First-principles data

| formula | space group | case | functional | average volume per atom [Å^3/atom] | measured |
|---|---|---|---|---|---|
| CdZn2SeTe2 | I-4m2, #119 | - | HSE06 | 28.9 | - |
| Cs2NaVBr6 | Fm-3m, #225 | - | r2SCAN+U+rVV10 | 31.7 | - |
| TlPb2LaBr8 | P2/m | - | r2SCAN+rVV10 | 37.4 | - |
| zeta phase FeZn13 | - | - | MACE-MPA-0 (machine-learned potential) | 14.5 | volume = 14.66 Å³/atom (293 K, diffraction) |
| ordered ZnI1.5Br0.5 | Pmm2, #25 | - | r2SCAN+rVV10 | 33.8 | - |
| VFe4Ir15 | P4/mmm, #123 | - | r2SCAN | 13.8 | - |
| ordered Ta0.5Nb0.5Ru2Pt | I4/mmm, #139 | - | HSE06 | 14.6 | - |
| wurtzite cadmium telluride | P63mc, #186 | - | r2SCAN | 35.3 | CdTe (F-43m): volume = 34.01 Å³/atom (diffraction) |
| W2AlPt | Pmmm, #47 | - | PBEsol | 15.1 | - |
| FrRb2TaO4 | I-42m, #121 | - | PBEsol | 23.4 | - |
| Bi2O2Se (bismuth oxyselenide) | I4/mmm, #139 | uniaxial [100] strain of -1.5% | r2SCAN | 18.5 | unstrained Bi2O2Se (I4/mmm): volume = 18.49 Å³/atom (diffraction) |
| LiC5O4NH8 | P1 | - | r2SCAN+D4 | 8.1 | volume = 8.31 Å³/atom (143 K, diffraction) |
| Zr4Cr | I4/m, #87 | - | r2SCAN | 21.7 | - |
| Cr2S3 (dichromium trisulfide) | R-3c, #167 | - | r2SCAN+rVV10 | 16.9 | - |
| CaCo6Ga12 | R-3m, #166 | - | r2SCAN | 15.0 | - |
| YCu2Al | R-3m, #166 | - | r2SCAN | 17.5 | - |